Formula, Space group, Case, Functional, Cell volume per atom [A^3/atom], experimental value
sphalerite-type cadmium selenide, -, -, PBEsol, 28, CdSe (P63mc): volume = 28.05 Å³/atom (diffraction)
Ga2Al3N3P2, R3m, at 2.5 GPa, PBEsol, 14, -
Cu2Sb-type manganese aluminum germanide, -, -, r2SCAN+rVV10, 15, volume = 15.15 Å³/atom (diffraction)
AlGaMgSSe2Te, P1, P1 order with 100% unlike pairs, HSE06, 26, -
AcBLi2S2Se2, Fmm2, -, r2SCAN, 20, -
InIr4MgSc2, P4/mmm, -, r2SCAN, 16, -
S3TbYb, Cmcm, -, r2SCAN, 22, -
Zr2CoNi, Amm2, -, PBEsol, 16, -
As2CeNa2, P-3m1, -, r2SCAN+rVV10, 25, -
Li3NpPu2S6, C2/m, -, r2SCAN, 22, -
H2NNa, C2, -, MACE-MPA-0 (machine-learned potential), 11, H2NNa (Fddd): volume = 11.79 Å³/atom (diffraction)
LiBaMnS3, P21/m, -, r2SCAN, 22, -
hexagonal barium bromide, P-62m, +3% uniaxial strain along [1-100], PBEsol, 33, unstrained BaBr2 (Pnma): volume = 33.90 Å³/atom (diffraction)
S3Se5Zn8, R3m, -, PET-OMat-S+D3(BJ) (machine-learned potential), 21, -
Pt3Te2, R32, -, r2SCAN, 21, -
CeTe2, P4/nmm, -, r2SCAN+rVV10, 31, -
Y3ZrO6, R-3, -, r2SCAN+rVV10, 14, -
TiV2C2, Immm, -, r2SCAN, 11, -
Mg4O3S5, R3, -, PBEsol, 15, -
C22H24CoN4O8, P-1, -, r2SCAN+rVV10, 9, -
Al2As3In3P2, R3m, -, PBEsol0, 24, -
Ag4AsCd2In7Li6S20, I-4, -, r2SCAN+rVV10, 23, -
AsCaClMg, R-3m, at 1.5 GPa, rVV10, 24, -
AlNi2, I4/mmm, -, PET-OMAD-S (machine-learned potential), 11, -
F6InTa, R-3, -, r2SCAN, 16, -
Mg3Ti2VN6, C2/m, -, r2SCAN, 10, -
GaLa3Zn2, P4/mmm, -, r2SCAN, 27, -
F3Sr, P2_1/m, -, r2SCAN, 14, -
Sr3MnFeO7, I4mm, -, r2SCAN, 12, -
AuBiKRb, Ama2, -, LDA, 34, -
SrAg2Zn, R3m, -, r2SCAN+SOC, 24, -
S4Y3, I4/mmm, -, r2SCAN, 24, -